DFT results

1. corundum-type V2O3 in R-3c, under an applied pressure of 6 GPa: r2SCAN volume 9.8 Å³/atom [expt.: V2O3 (R-3c) at ambient pressure: volume = 9.88 Å³/atom (diffraction)]
2. WSi in P2_13: r2SCAN volume 14.3 Å³/atom
3. Mn3FeNi2 in P4/mmm: PBEsol (remark: doubtful: it relaxed to a cell whose proportions differ from the given one's by over 8%) volume 11.4 Å³/atom
4. Cu6SnWSe8 in F-43m: PET-MAD-S 1.6 (machine-learned potential) volume 22.5 Å³/atom
5. Nb4SnC2P in P-6m2: SCAN volume 14.9 Å³/atom
6. beta-AgGaO2: r2SCAN volume 13.7 Å³/atom [expt.: volume = 13.59 Å³/atom (293 K, diffraction)]
7. KBi3O4Cl2 in Cmcm: r2SCAN volume 19.7 Å³/atom
8. IrO2 in Pa-3: r2SCAN volume 9.7 Å³/atom [expt.: IrO2 (P42/mnm): volume = 10.68 Å³/atom (diffraction)]
9. SrAg2GaGe in I4mm: LDA volume 20.4 Å³/atom
10. SrYRu2Si2 in P4mm: r2SCAN volume 21.5 Å³/atom
11. Rh2B in Pnnm: r2SCAN volume 11.9 Å³/atom
12. YAg2Sn in Pmmn: r2SCAN volume 22.1 Å³/atom